{"formula": "BaSrHfGeO₆", "sg": "F4̄3m", "xc": "a calculation of effective masses (r2SCAN on HSE06's structure, without spin-orbit coupling)", "avg. mh* [mₑ]": 1.95, "DOS effective mass of electrons mde [mₑ]": 0.94, "m*e along the lightest axis [mₑ]": 0.46, "largest principal value of the conduction-band effective mass tensor [mₑ]": 0.46, "splitting between the lowest and next conduction bands at the conduction band minimum [eV]": 0.69, "valence-band DOS effective mass [mₑ]": 5.96}
{"formula": "W₃S₄Se₂", "sg": "Cm", "case": "nanosheet, layer count 1", "xc": "PBE+D3(BJ)", "energy of cleavage [J/m^2]": 0.57}
{"formula": "WMoC", "sg": "P31m", "xc": "r2SCAN", "ΔHf [eV atom⁻¹]": -0.06}
{"formula": "M'-type YTaO₄", "expt.": "volume 12.25 Å³/atom (diffraction)", "xc": "SevenNet-0+D3(BJ) (machine-learned potential)", "volume [Å³ per atom]": 12.4}
{"formula": "CsLiCdF₄", "sg": "P4/mmm", "case": "cell parameters taken from CsLiCoF₄", "xc": "r2SCAN", "harmonic average of the effective mass of holes over crystal directions [mₑ]": 1.218}
{"formula": "GeSi₅C₆", "sg": "P3m1", "xc": "GW (G₀W₀@PBE)", "calculated smallest direct gap [eV]": 4.016}
{"formula": "AlBN₂", "sg": "P3m1", "case": "(0001)-plane biaxial strain: -3%", "xc": "PET-OMAD-S (machine-learned potential)", "softest optical mode frequency at q = 0 (negative if unstable) [cm^-1]": 164.5}
{"formula": "Cd₃In", "sg": "Pm3̄m", "xc": "PBEsol with the coupling to phonons", "γ [mJ/(mol K²)]": 5.18}
{"formula": "VMoN2", "sg": "Imm2", "xc": "PET-MAD-S 1.6 (machine-learned potential)", "softest optical mode frequency at q = 0 (negative if unstable) [cm^-1]": 257.0}
{"formula": "ordered In₀.₅Al₀.₅P", "sg": "P3m1", "xc": "PBEsol", "electron band mass [mₑ]": 0.35}
{"formula": "K₃CrO₄", "sg": "I4̄2m", "xc": "r2SCAN+U", "crystal density [g/cm^3]": 2.66}
{"formula": "Cs2Te", "sg": "Fm-3m", "case": "temperature: 300", "xc": "Boltzmann equation in PET-MAD, on a structure that the potential relaxed and DFT didn't", "average κL at 300 K (MLIP, BTE) [W/(m K)]": 0.97, "largest principal value of the lattice thermal conductivity tensor at 300 K (machine learning interatomic potential, phonon BTE) [W/(m K)]": 0.97, "lowest directional lattice thermal conductivity at 300 K from the Boltzmann transport equation with a machine-learning interatomic potential [W/(m K)]": 0.97, "κph anisotropy ratio (max/min, 300 K, MLFF + BTE)": 1.00, "direction-averaged LTC in the isotopically pure limit at 300 K (MLP-based phonon BTE) [W/(m K)]": 0.97, "average phonon linewidth as a percentage of frequency at 300 K from a BTE calculation with a machine learning potential (MLP) [%]": 4.0}